CsLuTh3As5 in R3m, (0001) surface, another cut | PBE | surface energy per unit area: 0.61 J/m²
La3V4O12 in Im-3 | PBE | shear modulus μ: 93 GPa | E-modulus: 238 GPa
YSb2O4I in P4/mmm | r²SCAN+rVV10 | net magnetic moment μ: 0.00 μ_B/atom
KBa4Nb3S12 in P-1 | r2SCAN | crystal density: 3.25 g/cc | E_compound − E_competing phases: 6 meV/atom | cohesive energy: 4.92 eV/atom
Sc2V3F15 in P2/m | r²SCAN+U | calculated bandgap energy: 1.76 eV
ZrReSi in P-62m | r2SCAN | crystal density: 10.56 g/cc | cohesive energy: 6.80 eV/atom | density of states at the Fermi level: 0.24 per eV per atom
MgCuSn in F-43m | LDA | volume: 18.7 A^3/atom; vs experiment: volume = 20.09 Å³/atom (diffraction)
NbTiMo2 in Fm-3m | r2SCAN | intrinsic resistivity at 300 K: 13.8 μΩ·cm
ThOTe in P4/nmm | r2SCAN | net magnetic moment μ: 0.00 μ_B/atom
TlBeAsS3 (0 0 1) surface in Cmce | HSE06, with the vacuum from r²SCAN+rVV10 | surface HSE06 ionization potential: 5.10 eV | HSE06 electron affinity of the most stable surface: 2.85 eV
CsCl-type CsH in Pm-3m | r2SCAN | net magnetic moment μ: 0.00 μ_B/atom
ZnAl2GeN4 in I-4 | r²SCAN+rVV10 | volume: 10.8 A^3/atom
TiRuRhAl in P4mm | LDA (remark: doubtful: it includes the strain energy of another functional's geometry) | ΔEf: -0.91 eV/atom
TiVC2 in P4/mmm | PBEsol | volume: 9.3 A^3/atom
BaICl in Pnma, temperature: 300 | Boltzmann equation in PET-MAD, on a structure that the potential relaxed and DFT didn't | coherence fraction κC/κL at room temperature (MLIP, BTE): 10 % | MLIP-BTE ratio of four-phonon to total scattering for heat-conducting modes at room temperature: 13 % | phonon mean free path at which the normalized cumulative κL reaches 0.5 (BTE with an MLFF, T = 300 K): 11.9 nm
SnGe2S3 in P3m1 | r2SCAN | static k value: 10.0
HfRuH3 in Cmcm | r2SCAN | volume: 8.6 A^3/atom
Cu4ICl3 in P-43m | PBE | conduction-band effective mass: 0.20 m0
TlInSeS in P63mc | r²SCAN+rVV10 | volume: 25.1 A^3/atom
Nb6Cu4Ga3 in P212121 | PBEsol | volume: 14.7 A^3/atom
PdPt3Ge2Si2 in Pm | PBEsol | ΔEf: -0.61 eV/atom
D022 TaGa3 | r2SCAN | volume: 15.6 A^3/atom; vs experiment: volume = 16.05 Å³/atom (diffraction)
rock-salt KCl in Fm-3m | PBEsol | VRH Poisson's ratio: 0.273 | speed of sound (longitudinal, polycrystalline): 3.964 km s⁻¹ | S-wave velocity of the polycrystalline material: 2.217 km s⁻¹ | θD from the mean sound velocity: 235.2 K; vs experiment: Poisson's ratio = 0.27 (cubic, polycrystal, 293 K), longitudinal speed of sound = 3.929 km/s (rock salt, single crystal, 298 K, Hill average of single-crystal elastic constants, ultrasonic pulse), transverse speed of sound = 2.182 km/s (rock salt, 298 K, Hill average from single-crystal elastic constants, ultrasonic pulse), Debye temperature = 230 K (approximate)
Sr(OH)2 in Pnma | r²SCAN+rVV10 | ΔEf: -2.01 eV/atom; vs experiment: formation enthalpy = -959.4 kJ/mol (298 K)